Within r2SCAN meta-GGA, Cd3ZnGe4O12 (I4_1/a) is found to have a magnetic moment of 0.00 μB per atom. Within DFT (PBEsol), CaF2-type PtGa2 (+2% (110) biaxial strain) (remark: doubtful) is found to have an energy relative to the unstrained cell of 4.133 meV/atom. Within r2SCAN+rVV10, Rb4SnSeCl4 (C2/m) is found to have a magnetic moment of 0.00 μB per atom. half-Heusler LiInGe was studied in r2SCAN+rVV10, where its volume equals 20.8 Å³ per atom. Within GW (G0W0 from PBE), rock-salt PbTe (Fm-3m) (+1.5% biaxial strain in the (001) plane, other dimensions held) is found to have a theoretical smallest direct gap of 1.103 eV. When unstrained PbTe (rocksalt, Fm-3m) is measured, the smallest direct gap is 0.32 eV (300 K). G-phase MnAl12(1 0 0) was studied in r2SCAN meta-GGA, where its surface energy equals 1.21 J/m². Within HSE06, of the electrons alone, at long wavelengths, MgBAsO4 (Pnma) is found to have a birefringence of 0.193 and a refractive index of 1.707. antifluorite sodium oxide (external pressure of 10 GPa) was studied in PBE+D3 (remark: doubtful), where its hole mass (harmonic mean over directions) equals 1.448 m_e. Within r2SCAN meta-GGA, Au2CdBi (P-6m2) is found to have a density of 12.59 g/cm³, an energy above competing phases of 26 meV/atom, a cohesive energy of 2.66 eV/atom and a states at Fermi level of 0.30 per eV per atom. Within r2SCAN meta-GGA, Y6CoTe2 (Amm2) is found to have a density of 5.81 g/cm³, a cohesive energy of 4.49 eV/atom and a states at Fermi level of 0.79 per eV per atom. Within HSE06 hybrid DFT, thallium indium diselenide (I-4m2) is found to have a theoretical least direct gap of 1.91 eV. Measurements on TlInSe2 (TlSe type, I4/mcm) find a smallest direct gap of 1.36 eV (single crystal, forbidden direct transition fit, optical absorption). Within DFT (PBEsol), TaHfC2 (P-3m1) is found to have a lowest optical phonon at the zone centre (negative if imaginary) of 47.71 cm⁻¹, a resistivity from phonons at 300 K (in the basal plane) of 35.63 μΩ cm, a resistivity from phonons at 300 K (along c) of 29.39 μΩ cm, an electron-phonon coupling constant λ of 0.738 and an electrons' mean free path at 300 K of 4.205 nm. calcium zinc oxysulfide (P6_3mc) was studied in HSE06 hybrid DFT, where its magnetic moment equals 0.00 μB per atom. Bi2Pd (I4/mmm) (-2.4% uniaxial strain along [110]) was studied in PBE+D3(BJ) (remark: without LO-TO splitting), where its highest zone-center phonon equals 109 cm⁻¹. SrPt3 (R-3m) was studied in r2SCAN meta-GGA, where its formation energy equals -0.78 eV per atom. Within DFT (PBEsol), ordered K2Se0.75S0.25 (Pm-3m) is found to have a bulk modulus of 19 GPa. Within HSE06 hybrid DFT, BAsH2 (P2_13) is found to have a theoretical least direct gap of 4.24 eV. Within PET-OMat-S (machine-learned potential), Cu3Sn2Sb2 (Cm) (remark: without LO-TO splitting) is found to have a highest zone-center phonon of 165 cm⁻¹. RbO3Br (R3m) was studied in r2SCAN meta-GGA, where its lattice constant a equals 6.198 Å, its lattice constant c equals 8.061 Å, its density equals 3.963 g/cm³, its mean distance to the nearest neighbour equals 1.950 Å, its shortest distance from Rb to its first shell of neighbours equals 3.057 Å and its longest distance from Rb to its first shell of neighbours equals 3.140 Å. Experiment gives RbO3Br (R3m) a = 6.2, c = 8.12 Å (G0_7 type). Within SevenNet-l3i5+D3(BJ) (machine-learned potential), a 2D form of Bi2Te2Se (R-3m) (2L) is found to have a cleavage energy of 0.41 J/m². TaSeS (P63mc) was studied in r2SCAN meta-GGA, where its formation energy equals -1.07 eV per atom. Within r2SCAN meta-GGA, C15 CaPt2 is found to have a magnetic moment of 0.00 μB per atom. Within HSEsol, CsRbSn2I6 (Pm) is found to have a theoretical least direct gap of 2.68 eV, a density of 4.52 g/cm³ and an energy above competing phases of 26 meV/atom. Measurements on Cs0.5Rb0.5SnI3 (alloy, Pnma) find a band gap of 1.5 eV (film, photoluminescence peak). Within HSE (32% exact exchange), Sn in strained Al28Ga20N48 (ε = +1%) is found to have an energy over the unstrained binaries of 8 meV per cation. Within r2SCAN meta-GGA, Li3Cr3Te4I4 (R3m) is found to have a density of 4.87 g/cm³ and a cohesive energy of 2.84 eV/atom. Within HSE06 hybrid DFT, Na5H5B6O14 (P-1) is found to have a volume of 10.1 Å³ per atom. Within r2SCAN+U, Li2CoCrO4 (P3m1) is found to have a magnetic moment of 0.00 μB per atom. Mg2PdB2 (P-6m2) was studied in r2SCAN meta-GGA, where its logarithmic mean energy of the phonons that couple in r2SCAN equals 40.6 meV, its London penetration depth without defects in r2SCAN equals 42 nm, its coherence length without defects in r2SCAN equals 345 nm, its spread of the superconducting gap over the Fermi surface in r2SCAN equals 364 % and its product of λ and the phonons' mean square energy in r2SCAN equals 1655 meV². K2BC3N3 (Fdd2) was studied in r2SCAN+rVV10, where its formation energy equals -0.30 eV per atom. cubic cesium lead chloride (Pm-3m) was studied in r2SCAN+rVV10 (remark: without LO-TO splitting), where its highest zone-center phonon equals 142 cm⁻¹. CaIn2Sn2 (Cmmm) was studied in r2SCAN meta-GGA, where its volume equals 26.4 Å³ per atom. LiNiF4 (Cmm2) was studied in r2SCAN+U, where its formation energy equals -2.32 eV per atom.